[the Hubbard-I limit (on PBEsol, with multiplets scaled to measurement)] cubic Rb2LiEuCl6 [No. 225]: valence-band-to-4f charge-transfer energy = 2.29 eV, valency of the lanthanide ion within Hubbard-I = 3